When CuMnBaAs₂ (space group I4̄m2, no. 119) is calculated with DFT (r2SCAN), the field gradient Vzz (Ba) is -1.66 ×10²¹ V/m², the field gradient's asymmetry (Ba) is 0.00, the quadrupole coupling size (Ba) is 9.48 MHz, the highest NQR line (Ba) is 4.74 MHz, the field gradient Vzz (Mn) is 2.04 ×10²¹ V/m² and the field gradient's asymmetry (Mn) is 0.00.
We ran optB86b-vdW on ScSbS3 (space group C2/m) and found that its volume is 22.9 Å³ per atom.
When MgPd3Ga2 (space group P-3m1) is calculated with DFT (r2SCAN) (remark: metallic, and in good metals electrons carry most of the heat), the bulk over shear modulus is 3.89, the longitudinal sound speed is 4.54 km/s, the transverse sound speed is 1.99 km/s, the mean sound speed is 2.24 km/s, the Debye temperature is 272 K and the minimum lattice thermal conductivity is 0.79 W/(m K).
When NbAlO₄ (space group F4̄3m, no. 216) is calculated with r²SCAN-L (remark: doubtful), the hole mass (harmonic mean over directions) is 2.380 m_e.
We ran DFT (r2SCAN) on La4MgRu2 (space group P1) and found that its states at the Fermi level is 0.69 per eV per atom.
We ran DFT (r2SCAN) on Co₃MnHf₂ (space group R3̄m, no. 166) and found that its mean energy of a set of vacancies is 2.41 eV.
When Al₄NiMgTl₂F₁₈ (space group P1̄, no. 2) is calculated with hybrid DFT (HSE06), the calculated band gap is 5.32 eV.
We ran DFT (r2SCAN) on VPt₃/Ga₂AsP(110) and found that its interface energy is 0.36 J/m².
When a Sn substitutional (SnSi) in c-Si is calculated with hybrid DFT (HSE06), the net spin moment (charge 0) is 0 μB.
We ran DFT (r2SCAN) on Ga₄SiSe₇ (space group Pc, no. 7) and found that its r2SCAN gap without the coupling is 1.85 eV.
When ScAgBaSeS₂ (space group Cmcm, no. 63) is calculated with r²SCAN shifted to the HSE06 gap, the calculated onset above band gap is 0.20 eV, the onset of direct absorption at 10 per μm is 3.02 eV, the direct absorption at 589 nm is 0.23 per μm and the efficiency of an ideal solar cell 0.5 μm thick by direct absorption is 14.4 %.
When the H interstitial (Hᵢ) in alpha-MoCs₂O₄ is calculated with the study of a defect (r²SCAN, against HSE06's band edges), the defect's formation energy in mid-gap, under the growth that favours it is 0.63 eV.
When C4H8K2N4NiO10 (space group P21/c) is calculated with r²SCAN+U+rVV10, the energy above hull is 329 meV/atom and the density is 2.42 g/cm³.
We ran hybrid DFT (HSE06) on BaHf15O31 (space group P1) and found that its calculated band gap is 5.61 eV.
We ran DFT (r2SCAN) on SnLa (space group Cmcm, no. 63) and found that its mean Bader charge (La) is 1.29 e and its mean Bader charge (Sn) is -1.29 e.
We ran optPBE-vdW on InCuSe2 (space group R-3m) and found that its lowest optical phonon at the zone centre (negative if imaginary) is 51.24 cm⁻¹.
When PaPbLi₂Cl₈ (space group P1̄, no. 2) is calculated with hybrid DFT (HSE06), the calculated band gap is 3.31 eV.
When SnMoS₄ (space group I4̄, no. 82) is calculated with DFT (r2SCAN), the density is 3.271 g/cm³, the mean distance to the nearest neighbour is 2.279 Å, the lattice constant a is 5.658 Å, the lattice constant c is 10.88 Å and the mean distance from the Mo site to its 4 nearest neighbours is 2.209 Å.
We ran hybrid DFT (HSE06) on a N-on-O substitution (NO) in a-La₂Hf₂O₇ (mean over sites) (remark: this method failed its lab check; a learned potential made the glass) and found that its effective correlation energy U (charge 0) is -0.01 eV.
When the (10-10) surface of CaAu2AgZn2 (space group P-3m1) (7.7 Å film) is calculated with HSE12s (remark: doubtful), the density of states within about 0.2 eV of the Fermi level is 0.275 states/eV per atom.
We ran r²SCAN+D3(BJ) on C₈H₁₆N₂O₈S₂ (space group P1̄, no. 2) (at 6 GPa) (remark: doubtful: the cell isn't fully relaxed) and found that its electron effective mass is 3.78 electron masses.
We ran r²SCAN+rVV10 on C8H14O8 (space group P-1) and found that its formation energy is -0.66 eV per atom.
We ran r²SCAN+U on CuLiP₃O₉ (space group P2₁2₁2₁, no. 19) and found that its energy above hull is 0.0 meV/atom and its density is 3.31 g/cm³.
We ran DFT (r2SCAN) on Al₅GaPd₆ (space group Immm, no. 71) and found that its mean Bader charge (Pd) is -1.60 e, its mean Bader charge (Ga) is 0.49 e and its mean Bader charge (Al) is 1.82 e.
We ran DFT (r2SCAN) on a C–Zr defect pair (CO–ZrIn) in c-In₂O₃ (remark: the host may rearrange around C_O–Zr_In(+5); C_O–Zr_In(+5) may not be converged; C_O–Zr_In(+2) has rearranged away from the named sites) and found that its transition level above valence band (+5/+2) is 1.13 eV.
We ran r²SCAN + spin-orbit coupling on holes in TlAlSe2 (space group I4/mcm) (remark: The undoped crystal's own electrons and holes change the coefficient by 10 μV/K or more up to 10¹⁸ per cm³ at 600 K and up to 10¹⁹ at 900 K, and the second set's often at heavier doping and lower temperature too. Those values hang on the gap, and on giving electrons and holes the same relaxation time. r2SCAN usually makes a gap too narrow. HSE06 gives these bands a gap of 0.79 eV) and found that its Seebeck coefficient at 600 K (doping 1e+18 per cm³) is 571 μV/K, its Seebeck coefficient at 600 K (doping 1e+19 per cm³) is 393 μV/K, its Seebeck coefficient at 600 K (doping 1e+20 per cm³) is 199 μV/K and its Seebeck coefficient at 600 K (doping 1e+21 per cm³) is 51 μV/K.
We ran DFT (r2SCAN) on MoZnMg₂N₄ (space group I4̄2m, no. 121) and found that its quadrupole coupling size (Zn) is 9.17 MHz, its highest NQR line (Zn) is 2.75 MHz, its field gradient Vzz (Mo) is 2.69 ×10²¹ V/m², its field gradient's asymmetry (Mo) is 0.00, its quadrupole coupling size (Mo) is 1.43 MHz and its highest NQR line (Mo) is 0.429 MHz.
When Cs₂TeSe₄ (space group C2/m, no. 12) is calculated with r²SCAN+rVV10, the energy above hull is 0.0 meV/atom, the cohesive energy is 2.90 eV/atom, the density is 4.79 g/cm³ and the formation energy with spin-orbit coupling is -0.779 eV/atom.
When a Sn-on-Ga substitution (SnGa) in zinc blende GaN (space group F4̄3m, no. 216) (in the growth that favours it most) is calculated with r²SCAN with HSE06 band edges (remark: further charges may be stable), the formation energy with Fermi level in mid gap is 1.28 eV.
We ran DFT (r2SCAN) on alpha-Ta₅Si₃(211) (space group I4/mcm, no. 140) and found that its work function is 4.34 eV.
When Nb₂NiO₆ (space group P1̄, no. 2) is calculated with r²SCAN+U, the volume is 12.4 Å³ per atom. In the lab, Nb2NiO6 (Pbcn) shows a volume of 11.16 Å³/atom (diffraction).
We ran DFT (r2SCAN) on IrRh (space group R3̄m, no. 166) and found that its states at the Fermi level per eV per atom of its element (Rh 4d) is 1.09 and its states at the Fermi level per eV per atom of its element (Ir 5d) is 0.95.